crystal & space group & system & method & result & observed \\
\hline
chalcopyrite InLiTe$_{2}$ & I-42d, No. 122 & - & PBEsol & shear modulus (Hill average) 10.33 GPa; Young's modulus (Hill average) 27.37 GPa; elastic constant C11 33.36 GPa; elastic constant C12 19.94 GPa; elastic constant C13 22.85 GPa & - \\
GeSi$_{2}$C$_{2}$Sn & P3m1, No. 156 & - & PET-OMAD-S (machine-learned potential) & shear modulus (Hill average) 63.49 GPa; Young's modulus (Hill average) 162.0 GPa; elastic constant C11 198.3 GPa; elastic constant C12 78.03 GPa; elastic constant C13 66.80 GPa; elastic constant C33 272.6 GPa & - \\
Nb$_{2}$HfN$_{3}$ & I4/mmm, No. 139 & - & PBEsol & shear modulus (Hill average) 134.5 GPa; Young's modulus (Hill average) 351.4 GPa; elastic constant C11 520.2 GPa; elastic constant C12 303.6 GPa; elastic constant C13 120.0 GPa; elastic constant C33 594.5 GPa & - \\
NbMoCN & P3m1 & - & PET-MAD-S 1.6 (machine-learned potential) & shear modulus (Hill average) 179.3 GPa; Young's modulus (Hill average) 450.4 GPa; elastic constant C11 482.6 GPa; elastic constant C12 171.3 GPa; elastic constant C13 225.4 GPa; elastic constant C33 589.2 GPa & - \\
In$_{3}$BP$_{4}$ & P-43m, No. 215 & - & PBEsol & shear modulus (Hill average) 40.99 GPa; Young's modulus (Hill average) 105.4 GPa; highest zone-centre vibration of the computed cell 543.0 cm⁻¹; energy of mixing from InP and BP in the F-43m structure 201.8 meV/atom; Poisson's ratio (Hill average) 0.286; Vickers hardness (empirical estimate) 6.189 GPa & - \\
V$_{2}$TaCN$_{2}$ & P3m1, No. 156 & - & PET-MAD-S 1.6 (machine-learned potential) & shear modulus (Hill average) 225.1 GPa; Young's modulus (Hill average) 536.8 GPa; elastic constant C11 585.5 GPa; elastic constant C12 125.6 GPa; elastic constant C13 112.0 GPa; elastic constant C33 759.8 GPa & - \\
matlockite-type SrFBr & P4/nmm, No. 129 & - & PBEsol & shear modulus (Hill average) 23.59 GPa; Young's modulus (Hill average) 60.41 GPa; elastic constant C11 83.87 GPa; elastic constant C12 28.70 GPa; elastic constant C13 36.18 GPa & C11 88.7 GPa, C13 35 GPa \\
BN & Fmm2, No. 42 & +1.5% biaxial strain in the (010) plane & rev-vdW-DF2 & shear modulus (Hill average) 91.46 GPa; Young's modulus (Hill average) 218.5 GPa; energy relative to the unstrained cell 12.86 meV/atom; mean in-plane stress, positive in tension 14.85 GPa; Poisson's ratio (Hill average) 0.194 & unstrained BN (cubic, F-43m): shear modulus 405 GPa (polycrystal, 298 K, binderless sintered, grain size 2-12 um), Poisson's ratio 0.15; unstrained BN (phase not stated): Young's modulus 82.7 GPa (ceramic, 294 K, 0 to 5% porosity) \\
Mg4SnGe & P4/mmm & - & PBEsol & shear modulus (Hill average) 33.30 GPa; Young's modulus (Hill average) 81.09 GPa; highest zone-centre vibration of the computed cell 310.2 cm⁻¹; energy of mixing from Mg2Ge and Mg2Sn in the Fm-3m structure 14.90 meV/atom; Poisson's ratio (Hill average) 0.217; longitudinal speed of sound in a polycrystal 5.202 km/s & - \\
Al$_{2}$AgTi & P-6m2, No. 187 & - & PET-OMat-S (machine-learned potential) & shear modulus (Hill average) 55.54 GPa; Young's modulus (Hill average) 142.3 GPa; elastic constant C11 167.2 GPa; elastic constant C12 69.68 GPa; elastic constant C13 80.55 GPa; elastic constant C33 178.7 GPa & - \\
LiNbO3-type LiOsO3 & R3c & - & PET-OMAD-S (machine-learned potential) & shear modulus (Hill average) 77.91 GPa; Young's modulus (Hill average) 200.5 GPa; elastic constant C11 257.1 GPa; elastic constant C12 75.25 GPa; elastic constant C13 128.2 GPa; elastic constant C33 238.1 GPa & - \\
hexagonal GaN & - & - & PBEsol & shear modulus (Hill average) 108.2 GPa; Young's modulus (Hill average) 272.6 GPa; elastic constant C11 346.2 GPa; elastic constant C12 127.5 GPa; elastic constant C13 91.79 GPa & shear modulus 121 GPa (hexagonal, Voigt average of measured single-crystal stiffnesses), Young's modulus 308 GPa (single crystal), C11 374 GPa (wurtzite), C12 145 GPa (wurtzite, single crystal, bulk), C13 106 GPa (wurtzite) \\
vacancy-ordered double perovskite WCs$_{2}$Cl$_{6}$ & - & - & PET-MAD-S 1.6 (machine-learned potential) & shear modulus (Hill average) 7.68 GPa; Young's modulus (Hill average) 19.22 GPa; elastic constant C11 20.13 GPa; elastic constant C12 9.27 GPa; elastic constant C44 9.69 GPa; Poisson's ratio (Hill average) 0.252 & - \\
Nb & Im-3m, No. 229 & at 6 GPa & PET-OMAD-S (machine-learned potential) & shear modulus (Hill average) 25.32 GPa; Young's modulus (Hill average) 72.35 GPa; elastic constant C11 222.9 GPa; elastic constant C12 141.1 GPa; elastic constant C44 18.19 GPa; Poisson's ratio (Hill average) 0.428 & Nb (Im-3m) at ambient pressure: C11 240.2 GPa (single crystal); Nb (bcc, Im-3m) at ambient pressure: shear modulus 37.5 GPa, Young's modulus 105 GPa (298 K), C12 134.5 GPa (single crystal, 300 K), C44 28.73 GPa (single crystal, 300 K), Poisson's ratio 0.4 (polycrystal, from sound speeds, textured <110> along BD) \\
ordered Cd$_{0.5}$Zn$_{0.5}$S & P3m1, No. 156 & - & Stillinger-Weber (force field) & shear modulus (Hill average) 38.28 GPa; Young's modulus (Hill average) 98.90 GPa; elastic constant C11 138.4 GPa; elastic constant C12 52.41 GPa; elastic constant C13 48.91 GPa; elastic constant C33 135.2 GPa & - \\
ordered Sc$_{0.5}$In$_{0.5}$N & P-4m2, No. 115 & -2% biaxial strain in the (001) plane & PBEsol & shear modulus (Hill average) 40.45 GPa; Young's modulus (Hill average) 111.3 GPa; elastic constant C11 244.3 GPa; elastic constant C12 75.48 GPa; elastic constant C13 128.0 GPa & - \\
Zn2SeTe & P-4m2 & - & PBEsol & shear modulus (Hill average) 25.69 GPa; Young's modulus (Hill average) 66.96 GPa; elastic constant C11 98.25 GPa; elastic constant C12 27.36 GPa; elastic constant C13 45.72 GPa & - \\
CaF$_{2}$ & Fm-3m, No. 225 & - & PBEsol & shear modulus (Hill average) 42.08 GPa; Young's modulus (Hill average) 108.8 GPa; elastic constant C11 166.0 GPa; elastic constant C12 48.21 GPa; elastic constant C44 33.51 GPa & shear modulus 42.7 GPa (polycrystal, 298 K, Hill average computed from single-crystal elastic constants), Young's modulus 110 GPa, C11 164.2 GPa (298 K, adiabatic), C12 43.98 GPa (single crystal, 298 K), C44 33.8 GPa (cubic, single crystal, 298 K) \\
AlCaSiH & P3m1, No. 156 & - & PBEsol & shear modulus (Hill average) 41.05 GPa; Young's modulus (Hill average) 99.15 GPa; elastic constant C11 157.2 GPa; elastic constant C12 52.23 GPa; elastic constant C13 27.94 GPa; elastic constant C33 54.96 GPa & - \\
AlIn$_{2}$NP$_{2}$ & Imm2, No. 44 & - & PBEsol & shear modulus (Hill average) 39.04 GPa; Young's modulus (Hill average) 102.5 GPa; Poisson's ratio (Hill average) 0.312; Vickers hardness (empirical estimate) 5.895 GPa; longitudinal speed of sound in a polycrystal 5.514 km/s; transverse speed of sound in a polycrystal 2.880 km/s & - \\
B1 CaSe & - & - & PBEsol & shear modulus (Hill average) 34.61 GPa; Young's modulus (Hill average) 84.98 GPa; elastic constant C11 118.3 GPa; elastic constant C12 18.84 GPa; elastic constant C44 27.06 GPa & - \\
VWC & I-4m2 & - & PET-MAD-S 1.6 (machine-learned potential) & shear modulus (Hill average) 104.7 GPa; Young's modulus (Hill average) 275.8 GPa; elastic constant C11 492.6 GPa; elastic constant C12 179.1 GPa; elastic constant C13 151.4 GPa; elastic constant C33 351.7 GPa & - \\
CaCN$_{2}$ & R-3m, No. 166 & - & PBEsol & shear modulus (Hill average) 19.58 GPa; Young's modulus (Hill average) 54.03 GPa; elastic constant C11 103.0 GPa; elastic constant C12 38.46 GPa; elastic constant C13 56.80 GPa & - \\
GaAl$_{2}$ScN$_{4}$ & R-3m, No. 166 & - & PBEsol & shear modulus (Hill average) 168.8 GPa; Young's modulus (Hill average) 409.6 GPa; elastic constant C11 499.4 GPa; elastic constant C12 125.8 GPa; elastic constant C13 85.93 GPa & - \\